## CsPrMo2O8 [Pccm]
HSE06 results
remark: 4f levels left out
calculated E_gap: 5.09 eV

## PtAgAuZn [P4mm]
r²SCAN results
calculated E_gap: 0.00 eV

## Sc3GeTe2 [Fddd]
r²SCAN results
calculated E_gap: 0.00 eV

## Ce4B4At5 [C2/m]
HSE06 results
calculated E_gap: 0.18 eV

## Ag3Ga2P3 [P3]
r2SCAN+rVV10 results
calculated E_gap: 0.00 eV

## CuAs2Cl [R3m]
r2SCAN+rVV10 results
calculated E_gap: 0.45 eV

## MgAs2 [I4122]
r²SCAN results
calculated E_gap: 1.17 eV

## Mn2Pd12BiSb [I4/mmm]
TASK results
calculated E_gap: 0.00 eV

## CsRbAu2Se2 [Amm2]
GW (G₀W₀@r2SCAN) results
calculated E_gap: 3.19 eV

## defect zinc-blende Si3P4
HSE06 results
calculated E_gap: 1.07 eV

## Na3LaNd2Se6 [C2/m]
HSE06 results
remark: 4f levels left out
calculated E_gap: 2.61 eV

## CuI [P3m1]
r2SCAN+rVV10 results
calculated E_gap: 2.09 eV
experiment: CuI (F-43m): band gap = 2.95 eV

## In2TiF6 [C2/m]
RS-DDH results
calculated E_gap: 2.59 eV

## Rb2PbO3 [Cmc2_1]
HSE06 results
calculated E_gap: 2.74 eV

## CaIn2PbBr6 [R3], uniaxial [0001] strain of +1.5%
HSE06 results
calculated E_gap: 3.83 eV

## Y2TaNbSn2 [P-4m2], shear strain of +3% between the [110] and [001] directions
r2SCAN+SOC results
calculated E_gap: 0.00 eV